Simulation summary

| compound | symmetry | system | measured | theory | atomic volume [Å^3/atom] |
|---|---|---|---|---|---|
| Ti2CrIr | P4/mmm | - | - | r2SCAN meta-GGA | 14.4 |
| chalcopyrite copper indium telluride | - | -3% uniaxial strain along [100] | unstrained CuInTe2 (I-42d): volume = 29.33 Å³/atom (diffraction) | r2SCAN meta-GGA | 30.1 |
| NaSrP | F-43m | - | - | r2SCAN meta-GGA | 29.0 |
| Ni6SiGe | P4/mmm | -1% uniaxial strain along [100] | - | r2SCAN meta-GGA | 10.7 |
| InAu2Bi | Amm2 | - | - | PET-OMat-S (machine-learned potential) | 24.9 |
| Cs2CuBrCl3 | I4mm | - | - | r2SCAN+U+rVV10 | 30.9 |
| SnSi7 | R3 | +1.5% biaxial strain in the (0001) plane | - | DFT-LDA | 19.5 |
| BaAgAlF6 | P312 | at 1.5 GPa | - | DFT (PBEsol) | 15.6 |
| C18H12Cl4 | P21/c | - | - | r2SCAN+rVV10 | 11.2 |
| Sc5HfN6 | C2/m | - | - | r2SCAN meta-GGA | 11.4 |
| Bi2NiO5 | C2/c | - | - | r2SCAN+U+rVV10 | 14.1 |
| Cr4Al11 | P-1 | - | - | MACE-MPA-0 (machine-learned potential) | 14.7 |